Calculated properties

| Crystal | Space group | Case | Theory | Remark | Atomic volume [Å³/atom] | expt. |
|---|---|---|---|---|---|---|
| rhombohedral Gd2Rh3Al | R-3m | - | PBEsol | - | 17.5 | - |
| orthorhombic In4AlPSb4 | Imm2 | - | PBEsol | - | 31.3 | - |
| monoclinic KHf2PbS6 | C2/c | - | MACE-MPA-0 (machine-learned potential) | - | 27.2 | - |
| hexagonal Na3Sr3AsSb2 | P-62m | at 4.5 GPa | r²SCAN | - | 27.3 | - |
| rhombohedral BaAgCuSi | R3m | - | PET-MAD-S 1.6 (machine-learned potential) | - | 23.3 | - |
| tetragonal Sc3AgO | I4/mcm | - | r²SCAN | - | 16.9 | - |
| wolframite-type ScTaO4 | P2/c | - | HSE06 | - | 11.6 | - |
| monoclinic Ta5Ag3 | C2/m | -0.8% biaxial strain in the (010) plane | EAM (force field) | - | 18.1 | - |
| rhombohedral CaS2C2O6F6 | R-3 | +2.4% biaxial strain in the (0001) plane | r2SCAN+D3(BJ) | doubtful: the pseudopotential, basis or grid may have caused an error | 15.0 | - |
| orthorhombic Ge3Si3C2 | Pmm2 | at 1.5 GPa | GFN1-xTB (tight binding) | - | 16.9 | - |
| InAlPSb | Pmm2 | - | r²SCAN | - | 27.1 | - |
| triclinic C14H13BClF2N3O | P-1 | - | r2SCAN+rVV10 | - | 9.3 | - |
| trigonal ErCuSe2 | P3m1 | - | r2SCANh | - | 22.6 | - |
| cubic TiTa2Ru | F-43m | at 9 GPa | r²SCAN | - | 15.5 | - |
| monoclinic Sr2InNbO6 | C2/m | - | r²SCAN | - | 13.4 | Sr2InNbO6 (P21/c): volume = 13.35 Å³/atom (diffraction) |
| orthorhombic MgGa4Se7 | Imm2 | - | r²SCAN | - | 25.6 | - |